Values from experiment

compound & method & unit cell volume [Å³] \\
\hline
LiI (rock salt, Fm-3m, 8 atoms per cell, X-ray diffraction) & experiment & 222.5 \\
SbSeI (Pnma, Z = 4) & experiment & 375 \\
PbSe (cubic, Fm-3m, 8 atoms per cell, 298 K) & experiment & 229.2 \\
FeTiO3 (R-3, hexagonal axes, Z = 6) & experiment & 313.8 \\
Ba5V3ClO12 (P63/m, Z = 2, 298 K, diffraction) & experiment & 748.8 \\
Bi12TiO20 (sillenite, I23, Z = 2, single crystal) & experiment & 1054 \\
ZnP2O6 (C2/c, Z = 4, diffraction) & experiment & 407.3 \\
MnH6O3F3 (P21/c, 52 atoms per cell, 293 K, diffraction) & experiment & 511.3 \\
Rb2CaH4 (I4/mmm, 14 atoms per cell, diffraction) & experiment & 301.9 \\
MgB2 (hexagonal, P6/mmm, Z = 1) & experiment & 29.04 \\
MoO3 (orthorhombic alpha-MoO3, Pnma, Z = 4, powder, the setting, XRD Rietveld refinement) & experiment & 202.7 \\
C2H2O (P-1, 20 atoms per cell, 298 K, diffraction) & experiment & 193.4 \\
MgMoN2 (P63/mmc, Z = 2, 298 K, diffraction) & experiment & 77.41 \\
PrNi2B2C (tetragonal body-centred borocarbide, I4/mmm, 12 atoms per cell, single crystal, single-crystal X-ray diffraction) & experiment & 136.7 \\
Nd2O2S (P-3m1, Z = 1, powder, XRD pattern fitting) & experiment & 90.78 \\
SmCo4B4 (P42/n, Z = 2, 298 K) & experiment & 189.4 \\
KYbO2 (α-NaFeO2 type, R-3m, hexagonal axes, 12 atoms per cell, X-ray powder diffraction) & experiment & 184 \\
MnCO3 (rhodochrosite, R-3c, hexagonal axes, 30 atoms per cell, X-ray diffraction) & experiment & 308.8 \\
BaReH9 (P63/mmc, Z = 2, powder, synchrotron X-ray diffraction) & experiment & 225.8 \\
Ta3Ge (Fe3P type, I-4, 32 atoms per cell, X-ray powder diffraction) & experiment & 551.2 \\
EuAl2Ge2 (trigonal CaAl2Si2-type, P-3m1, Z = 1, single crystal, 4 K, single-crystal neutron diffraction) & experiment & 110.5 \\
PuRh2 (MgCu2 type, Fd-3m, Z = 8) & experiment & 419.9 \\
Mg2PO4OH (epsilon polymorph, orthorhombic, Pnma, 36 atoms per cell, 298 K, powder XRD) & experiment & 374.7 \\
GeBi4Te7 (P-3m1, 12 atoms per cell, 300 K, powder XRD) & experiment & 392.7 \\
SmF3 (hexagonal LaF3 type, P-3c1, Z = 6, high-temperature modification) & experiment & 313.4 \\
GdNi5 (Zn5Ca type, P6/mmm, Z = 1) & experiment & 83.1 \\
ZrH (P42/mmc, 4 atoms per cell, diffraction) & experiment & 52.03 \\
Pr2SeO2 (P-3m1, 5 atoms per cell, diffraction) & experiment & 97.86 \\
ErGa4Ti2 (YbMo2Al4 type, I4/mmm, Z = 2, powder diffraction) & experiment & 246 \\
Y3Al5O12 (Ia-3d, Z = 8, 293 K, diffraction) & experiment & 1724 \\
NdRhIn5 (tetragonal HoCoGa5 type, P4/mmm, Z = 1, single crystal, 300 K) & experiment & 160.8 \\
TiH5C5Cl3 (P21/m, 28 atoms per cell, 296 K, diffraction) & experiment & 411.9 \\